DFT results

| Crystal | Space group | Case | Functional | Remark | Result | observed |
|---|---|---|---|---|---|---|
| Ti5Si4 | Pnma | - | DFT-r2SCAN | - | ΔE_f -0.81 eV per atom | Ti5Si4 (P41212): formation enthalpy -707 kJ/mol (direct reaction calorimetry) |
| Al2Cu2Te3Se | C2 | N-on-Te substitution, 4c site (0.25, 0.74, 0.76), most favorable growth conditions for this defect | r2SCAN+rVV10 with HSE06 band edges | - | ΔE_f(q = 0) with the Fermi energy at the VBM 3.05 eV; ΔE_f(q = -1) with the Fermi energy at the VBM 3.11 eV | - |
| EuHf(PO4)2 | C2/m | - | DFT-r2SCAN | - | electron mass parallel to the b-axis 0.94 mₑ; effective mass m_n* for electrons 4° away from the c axis 1.2 mₑ; effective electron mass at 4° to the a* axis 5.5 mₑ | - |
| InBa2SbSe5 | Cmc2_1 | Sn-on-In substitution | r2SCAN+rVV10 with HSE06 band edges | further charges may be stable; By its imaginary polar vibration the perfect crystal would distort at 0 K, and these numbers are for the undistorted form | luminescence band width at 300 K for capture of a hole by the defect with charge -1 0.38 eV | - |
| Ta2ZrSe6 | C2/m | - | r2SCAN+rVV10 | - | DOS at E_F with SOC 0.48 per eV per atom | - |
| Sr5Zr3F22 | P21212 | - | DFT-r2SCAN | without LO-TO splitting | highest Γ-point phonon frequency 553 cm^-1 | - |
| CoCa2F7 | Pnma | - | r2SCAN+U | - | nearest-neighbour Co–F distance 1.84 Å; nearest-neighbour Ca–F distance 2.27 Å | - |
| SrH2CaO2BrCl | Cm | - | MACE-MPA-0 (machine-learned potential) | - | incompressibility 25 GPa | - |
| Tl2CoTh6 | P-62m | - | DFT-r2SCAN | - | Re(ε) at 633 nm -14; ε″(633 nm) 28 | - |
| Rh7Sr3B2 | R-3m | - | DFT-r2SCAN | - | C11 216 GPa; C12 82.2 GPa; C13 84.7 GPa; C33 207 GPa; C44 34.0 GPa; C14 3.2 GPa | - |
| Zn11RuHf | C2/m | - | DFT-r2SCAN | - | volume-normalised absorption cross-section of a small spherical particle in water over 400–700 nm 13 μm²/μm³; volume-normalised absorption cross-section of a small spherical particle in water over 700–1350 nm 4.6 μm²/μm³ | - |
| CrAgKO3 | Cmcm | - | PBE+U | - | maximum site-projected spin moment 2.140 Bohr magnetons | - |